[PET-MAD-S 1.6 (machine-learned potential)] ZnSc2GeN4 (Pm): formation energy = -1.07 eV per atom
[a dielectric-dependent hybrid+SOC] NaTaO3/La0.5Y0.5Al0.75Sc0.25O3 on SrTiO3(001) (remark: this method failed a lab check: barrier for electrons): electron barrier from the first layer into the second = 2.58 eV
[r²SCAN] Fe3SnGe2 (P6/mmm) (remark: metallic, and in good metals electrons carry most of the heat): bulk over shear modulus = 1.94, longitudinal sound speed = 5.08 km/s, transverse sound speed = 2.80 km/s, mean sound speed = 3.12 km/s, Debye temperature = 372 K, minimum lattice thermal conductivity = 0.95 W/(m K)
[HSE] Rb3Pr3ZrS8 (R-3m) (remark: 4f levels left out): calculated least direct gap = 2.71 eV
[r²SCAN] Tl2BiNpO6 (Fm-3m): energy above hull = 92 meV/atom, cohesive energy = 4.55 eV/atom, density = 9.52 g/cm³, formation energy with spin-orbit coupling = -1.710 eV/atom
[MACE-MPA-0 (machine-learned potential)] Rh4Ni (I4/m): volume = 13.6 Å³ per atom
[r²SCAN] Y2TiSnO7 (Imma): electron mass (along b) = 1.8 m_e, electron mass (along a) = 2.2 m_e, electron mass (along c) = 3.2 m_e
[HSE06+SOC] CuMg14AlO16 (Pmmm), mobile holes (h⁺): highest power factor over relaxation time (300 K) = 9.3 ×10¹⁰ W/(m K² s), highest power factor over relaxation time (600 K) = 13 ×10¹⁰ W/(m K² s), highest power factor over relaxation time (900 K) = 16 ×10¹⁰ W/(m K² s)
[r²SCAN] Ru7Ga3 (C2/m): elastic Debye temperature = 392.4 K
[r²SCAN] CuSO4 (Pnma): rms displacement at 298 K (O, a) = 0.103 Å, rms displacement at 298 K (O, b) = 0.097 Å, rms displacement at 298 K (O, c) = 0.107 Å
[r2SCAN with HSE06 band edges] Ta2Se on Si(110) (remark: this method failed its lab check): electron barrier = 0.36 eV, hole barrier = 0.76 eV
[rVV10] SO2 (P21) (remark: doubtful: two programs disagree under rVV10): volume = 17.5 Å³ per atom; vs observed: SO2 (Aea2): volume 18.45 Å³/atom (143 K, diffraction)
[r²SCAN] Ca7TaSi2N9 (P21/m): elastic constant (C46) = 5.9 GPa
[optB88-vdW] WIr2Rh (Cmcm): density of states within about 0.4 eV of the Fermi level = 0.634 states/eV per atom
[r²SCAN] DyNi4As2 (P42/mnm): plasma energy (a) = 2.4 eV, plasma energy (c) = 3.6 eV
[r2SCAN+U] Li2NiO3 (C2/m): formation energy = -1.60 eV per atom
[DFT-LDA] Cu6Sn5 (C2/c): shear modulus = 47 GPa, Young's modulus = 123 GPa; vs observed: shear modulus 32.68 GPa (293 K, from Young's modulus and Poisson's ratio measured in compression), Young's modulus 85.56 GPa (293 K, static compression test)
[GGA-PBEsol] CaCo2SiP (I4mm): formation energy = -0.84 eV per atom
[r²SCAN] Hf2Pd2Zn3 (C2/m): bulk modulus = 143 GPa
[r2SCAN+rVV10] Cs3As2Cl9 (Pnma): formation energy = -1.60 eV per atom
[r²SCAN] S_Si at the C49-TiSi2(131)/Si(111) interface, 1.3×10¹⁴ per cm² (remark: a lone dopant may differ; an idealized interface; this method failed its lab check): electron barrier = 0.71 eV, hole barrier = 0.07 eV
[r2SCAN+rVV10] R-3m antimony(0001) deposited on Pm-3n Nb3Pt(111): work of separation = 2.45 J/m², shortest distance across = 2.85 Å, contact potential = 0.15 eV
[r2SCAN+rVV10] GaSbTe2 (R-3m): plasma frequency = 0.87 eV, rms Fermi velocity = 5.83 ×10⁵ m/s, resistivity times mean free path = 450 ×10⁻¹⁶ Ω m², lowest plasma frequency = 0.70 eV, highest plasma frequency = 0.94 eV, resistivity times mean free path along best axis = 384 ×10⁻¹⁶ Ω m²
[r2SCAN+U] Ca2CuTeO6 (P21/c): quadrupole coupling size (Cu) = 121 MHz, highest NQR line (Cu) = 60.5 MHz, field gradient Vzz (Te) = 7.82 ×10²¹ V/m², field gradient's asymmetry (Te) = 0.16
[r2SCAN+rVV10] C28H20Fe2N4O20Sr (P-1): bulk over shear modulus = 2.70, longitudinal sound speed = 4.28 km/s, transverse sound speed = 2.13 km/s, mean sound speed = 2.39 km/s, Debye temperature = 328 K, minimum lattice thermal conductivity = 1.0 W/(m K)
[GGA-PBEsol] Nb2SeS (Cm), -1% biaxial strain in the (001) plane: volume = 16.1 Å³ per atom
[r2SCAN+rVV10] Pnma hafnium monosilicide (001) deposited on I4/mmm bismuth oxytelluride (112): shortest distance across = 2.04 Å
[r²SCAN] D022 Pd3In, Pt atom occupying an In lattice site, 1 in 8: density of states within about 0.4 eV of the Fermi level = 0.696 states/eV per atom
[r2SCAN+rVV10] CsCd5Cl11 (C2/m): nearest neighbours (Cd–Cl) = 2.46 Å, nearest neighbours (Cs–Cl) = 3.46 Å
[r2SCAN with HSE06 band edges] spinel ZnRh2O4, Zn vacancy, in the growth that favours it most: formation energy with Fermi level in mid gap = 1.16 eV
[r²SCAN] Zn2SeS (P-4m2), 2 + 2 superlattice: hole mass (harmonic mean over directions) = 0.363 m_e
[HSE06+SOC] β-SnS (Cmcm), electrons: highest power factor over relaxation time (with a coefficient of at least 100 microvolt per K, 300 K) = 4.1 ×10¹⁰ W/(m K² s), highest power factor over relaxation time (with a coefficient of at least 100 microvolt per K, 600 K) = 12 ×10¹⁰ W/(m K² s)